First-principles data

crystal & space group & theory & V/N [Å3/atom] & observed \\
\hline
AgIn2AsTe2 & No. 119 & r²SCAN+rVV10 & 31.6 & - \\
Cd2Be3STe4 & No. 160 & DFT (r2SCAN) & 25.5 & - \\
Al5O6(BO3) & No. 36 & r²SCAN+rVV10 & 10.9 & volume = 10.91 Å³/atom (diffraction) \\
NdCoB5O10 & No. 14 & r²SCAN+U & 9.2 & volume = 9.17 Å³/atom (diffraction) \\